First-principles data

Q: What does r2SCAN give for Ru3WV4 (Pmmm, #47)?
A: The magnetic moment is 0.16 μ_B/atom.

Task: estimate the r²SCAN+rVV10 result for GdLa4Se5 (R-3m, #166).
Answer: ΔHf -2.23 eV atom⁻¹

Task: estimate the r²SCAN0 result for Bi2Sr2O5 (Pnma, #62).
Answer: ΔHf -2.08 eV atom⁻¹

Q: What does r2SCAN give for GaAuPd2O5 (C2/m, #12)?
A: The calculated density is 8.85 g/cm3, the cohesive energy is 4.05 eV atom⁻¹ and the density of states at the Fermi level is 0.214 per eV per atom.

Task: estimate the r²SCAN+D4 result for Cu4SO3 (I-42m, #121).
Answer: average volume per atom 12.2 A^3/atom

Task: estimate the r2SCAN result for L10 titanium aluminide (-0.5% uniaxial strain along [001]).
Answer: average volume per atom 16.0 A^3/atom

Q: What does r²SCAN+rVV10 with HSE06 band edges give for bcc potassium (111)/rhombohedral cadmium chloride (0001) (remark: this method failed a lab check: a barrier's change between two metals on one substrate)?
A: The n-type SBH is -0.0369 eV and the p-type SBH is 4.90 eV.

Q: What does r2SCAN give for Rh2MnSe4 (C2/m, #12) (on the lattice of CoRh2Se4)?
A: The theoretical band gap Eg is 0.00 eV.

Task: estimate the r²SCAN+rVV10 result for SnHg2S2Br2 (P21/c, #14).
Answer: energy spacing of the two uppermost valence bands 0.00 eV

Q: What does HSE06, corrected for spin-orbit coupling give for SrCd2Sb2 (P-3m1)?
A: The theoretical band gap Eg is 0.35 eV.

Q: What does r2SCAN give for CrBeEr3S7 (P63, #173)?
A: The electron DOS mass mde is 4.9 m₀, the conduction-band effective DOS at 300 K is 2.7e+20 cm^-3, the energy difference from the first conduction band to the next with the same spin is 0.00 eV, the effective mass of holes is 0.93 m₀, the mdh* is 1.7 m₀ and the 300 K effective density of valence-band states NV is 5.5e+19 cm^-3.

Q: What does LAK give for CsCl-type ruthenium aluminide?
A: The average volume per atom is 13.6 A^3/atom.
In the lab, it shows a volume of 13.39 Å³/atom (diffraction).

Task: estimate the r2SCAN result for Th7Co3 (P63mc).
Answer: abs. cross section per particle volume (small sphere in water, 400–700 nm) 11 μm²/μm³ and abs. cross section per particle volume (small sphere in water, 700–1350 nm) 2.6 μm²/μm³

Q: What does r²SCAN with HSE06 band edges give for O at the N position (O_N) in 4H-aluminum nitride (site 2b at 1/3 2/3 0.06, in the growth that favours it most)?
A: The E_form at the VBM (q = +1) is -2.94 eV.

Task: estimate the HSE06 result for Li7N2At (R3m).
Answer: theoretical direct band gap 2.44 eV, theoretical band gap with SOC 2.28 eV and theoretical spin-orbit-corrected direct band-gap energy 2.28 eV

Q: What does r²SCAN with HSE06 band edges give for Te at the As position (Te_As) in MgAs4 (P41212, #92) (site 8b at 0.02 0.9 0.13, in the growth that favours it most) (remark: further charges may be stable)?
A: The formation energy ΔEf with the Fermi level at the center of the bandgap is 1.04 eV.